DFT results

CsBH2F2 (P-4m2), Pmm2 order with 67% unlike pairs by DFT (PBEsol) => static dielectric constant 5
LaGaO3 (I4/mcm) by DFT (r2SCAN) (remark: has imaginary modes) => clamped-ion dielectric permittivity ε(∞) 4.67, refractive index (RI) 2.16, birefringence δ 0.063, sub-bandgap reflectance 0.135, electronic polarizability volume 7.72 Å³ per formula unit, highest longitudinal-optic (LO) polar mode frequency 681 cm^-1
Sn2NiMg2 (I4_1/amd) by DFT (r2SCAN) => nickel 3d occupation number per atom 9.0, band center ε_3d − EF of occupied Ni states -1.96 eV, tin 5s occupation number per atom 1.7, band center ε_5s − EF of occupied Sn states -7.32 eV, tin 5p occupation number per atom 3.3, band center ε_5p − EF of occupied Sn states -2.70 eV
AlY5 (Cmmm) by DFT (r2SCAN) => ρλ product along the least favorable axis 45.7 ×10⁻¹⁶ Ω m²
BaKSeBr (P4/mmm) by hybrid DFT (HSE06) => calculated direct band gap 3.18 eV, calculated electronic band gap Eg with SOC included 3.02 eV, calculated smallest direct gap including spin–orbit coupling (SOC) 3.02 eV
PtNiS2 (Pmna), temperature: 300 by hybrid DFT (HSE06) => largest eigenvalue of the κl tensor at 300 K (HSE06 + BTE) 58.64 W/mK, isotopically pure mean κL at 300 K (HSE06, BTE) 53.37 W/mK, relative contribution of four-phonon processes to the scattering of heat-carrying modes at 300 K, from the Boltzmann transport equation with HSE06 6.6 %, HSE06 BTE mean free path Λ50 at 50% thermal conductivity accumulation at 300 K 217.5 nm, κph(300 K) along a from HSE06 Boltzmann transport calculations 44.99 W/mK, lattice thermal conductivity κb at 300 K from HSE06 BTE calculations 49.97 W/mK
CoMn3P2 (Pmc2_1) by DFT (r2SCAN) => log-log slope of magnetic moment versus volume 0.81, bulk modulus B 164 GPa
Ag4Sb (C2/m) by DFT (r2SCAN) => D(E) averaged from about 0.2 eV below to about 0.2 eV above EF 0.283 states/eV per atom, modulus of rigidity (Hill average) 19.03 GPa, isotropic Young's modulus in the Voigt–Reuss–Hill (VRH) scheme 53.22 GPa, ν_VRH 0.398, polycrystalline longitudinal sound velocity 3.411 km/s, transverse acoustic velocity vT in polycrystalline form 1.403 km/s
CsCrC2O6 (R-3), T = 600 K by r2SCAN+U => lattice thermal conductivity (kL) 1.7 W/mK, isotope-pure lattice thermal conductivity (LTC) 1.7 W/mK, lattice thermal conductivity at a grain size of 100 nm 1.5 W/mK, phonon thermal diffusivity 0.69 mm²/s, isochoric volumetric heat capacity 2.48 MJ/(m³ K), anharmonic phonon linewidth as a percentage of phonon frequency (weighted by heat capacity) 4.7
BaC2O2N2 (R-3c) by r2SCAN shifted to the HSE06 gap => long-wavelength limit of the optical refractive index n∞ 1.78, clamped-ion dielectric permittivity ε(∞) 3.15, optical constant n at 589 nm 1.81, birefringence Δn at long wavelengths 0.286, birefringence at 589 nm 0.310, Abbe's number 37
ZrPtSe2Te2 (Cm) by HSE06+D3(BJ) => V/N 24 Å3/atom
K2SeBr6 (P4/mnc) by r2SCAN+rVV10 => electron band mass 0.53 m0
Rh6Sn5Bi (P-6) by DFT (r2SCAN) => ρ(300 K) 12 micro-ohm cm
NaAc2TaS6 (R-3) by r2SCAN+rVV10 => electric field gradient Vzz at Ta 2.74 ×10²¹ V/m², asymmetry parameter of the electric field gradient at Ta 0.00, magnitude of the Ta quadrupole coupling constant 210 MHz, highest Ta NQR frequency 45.0 MHz, electric field gradient Vzz at S 2.66 ×10²¹ V/m², asymmetry parameter of the electric field gradient at S 0.92
La4SiAs2Se (P2/m) by r2SCAN+rVV10 => V/N 29 Å3/atom
Ni (001)–tetragonal zirconia-structured HfO2 (001) interface by r2SCAN+rVV10 (remark: this method failed a lab check: a work of adhesion's change between two substrates) => ideal work of separation (W_sep) 1.60 J/m^2, Wad (capped at 2γ_metal) 1.60 J/m^2, contact angle 117 deg
AgMgBa (P-6m2) by DFT (r2SCAN) => cell length a 4.921 Å, cell parameter along the c axis 4.769 Å, calculated density 4.475 g cm⁻³, average distance from each atom to its closest neighbor 3.130 Å
BaCd(SeO3)2 (Pnma) by DFT (r2SCAN) => V/N 16 Å3/atom; vs experimental value: volume 16.10 Å³/atom (273 K, diffraction)
Ta2NiO6 (P321) by r2SCAN+U => me* (∥ ab) 4.7 m0, me*[001] 1.4 m0
LuNiAl2 (Cmcm) by DFT (r2SCAN) => high-frequency edge of the phonon DOS 375 cm^-1, first moment of the normalized phonon density of states 210 cm^-1, Debye temperature from the first moment of the phonon density of states 403 K, maximum phonon gap 34 cm^-1, phonon zero-point energy EZP 39.1 meV atom⁻¹, mass-specific isochoric heat capacity at 298 K 0.315 J/(g K)
Al3CrY3Ge2 (P-62m) by DFT (r2SCAN) => maximum spin moment within an atomic sphere 3.03 Bohr magnetons
CoZnS2 (P-4m2) by r2SCAN+rVV10 => phonon mean-free-path at a normalised accumulated thermal conductivity of 0.5 at 300 K (Peierls–Boltzmann equation, r²SCAN) 332.5 nm, four-phonon scattering fraction for heat-carrying modes at 300 K from the Boltzmann transport equation with r2SCAN 20.3 %
RhSbSe (P2_13), nitrogen atom occupying a selenium lattice site (N_Se), at the chemical potential limit most favorable to the defect by r2SCAN with HSE06 band edges => formation energy for EF in the middle of the band gap 3.93 eV
SnY6Te3S2 (C2/m) by r2SCAN+rVV10 => ratio of absorption cross-section to particle volume for a small sphere suspended in water at wavelengths of 400 to 700 nm 19 μm²/μm³, ratio of absorption cross-section to particle volume for a small sphere suspended in water at wavelengths of 700 to 1350 nm 12 μm²/μm³